First-principles data

At the r2SCAN level, ScCoNiGa (F-43m, #216) shows an electrons per atom (filled shells, Sc 3d) of 2.1, a band centre from the Fermi level (filled shells, Sc 3d) of -2.37 eV, an electrons per atom (filled shells, Co 3d) of 7.9, a band centre from the Fermi level (filled shells, Co 3d) of -2.07 eV, an electrons per atom (filled shells, Ni 3d) of 8.8 and a band centre from the Fermi level (filled shells, Ni 3d) of -2.14 eV.

According to LDA, ZrOTe (P4/nmm) has a volume of 18.7 Å³ per atom.

According to r2SCAN, CaY2Rh3 (P4/mmm, #123) has a states at the Fermi level of 0.39 per eV per atom.

According to r2SCAN, BaCu2GeS4 (P3121, #152) has a calculated band gap of 1.46 eV. In experiments on it, the band gap is 2.47 eV (powder).

According to r²SCAN+rVV10, PH4I (P4/nmm, #129) has an energy above hull of 0.0 meV/atom, a cohesive energy of 2.53 eV/atom, a density of 2.98 g/cm³ and a formation energy with spin-orbit coupling of -0.139 eV/atom. Experimentally, it has a density of 2.86 g/cm³ (tetragonal) and a formation enthalpy of -16.7 kcal/mol, or -0.121 eV/atom (298 K).

According to HSE06, Rb2Pt3NpO12 (R-3m, #166) has a calculated gap of one spin of 2.18 eV.

At the r²SCAN+rVV10 level, BaAgSeI (R-3m, #166) shows a field gradient Vzz (Se) of -3.01 ×10²¹ V/m², a field gradient's asymmetry (Se) of 0.00, a field gradient Vzz (I) of 3.93 ×10²¹ V/m², a field gradient's asymmetry (I) of 0.00, a quadrupole coupling size (I) of 65.4 MHz and a highest NQR line (I) of 19.6 MHz.

At the r²SCAN+rVV10 level, InAl2Br8 (C2/m, #12) shows a net magnetic moment of 0.00 μB per atom.

According to HSE06, NaClO2·3H2O (P-1, #2) has an electronic permittivity of 2.16, a refractive index of 1.47, a birefringence of 0.100, a reflectance below the gap of 0.036 and an electronic polarisability of 8.61 Å³ per formula unit.

At the r2SCAN level, CuCrZrS4 (P2/m, #10) shows a gap slope with pressure of -25.4 meV/GPa, a calculated gap slope with log volume of 1.79 eV, a calculated least direct gap slope with log volume of 1.79 eV, a log moment slope with log volume of 0.26 and a hydrostatic bulk modulus of 70.4 GPa.

According to HSE06, Zn2GaAl (C2/m) (-1.2% biaxial strain in the (001) plane) (remark: doubtful: it relaxed to a cell whose proportions differ from the given one's by over 8%) has a density of states within about 0.2 eV of the Fermi level of 0.276 states/eV per atom, a mean Fermi velocity of 14.80 10⁵ m/s, an energy relative to the unstrained cell of 2.595 meV/atom and a mean in-plane stress, positive in tension of -2.141 GPa.

According to HSE06, Ta2Ti2GeSi (P4mm) has a density of states within about 0.2 eV of the Fermi level of 0.372 states/eV per atom.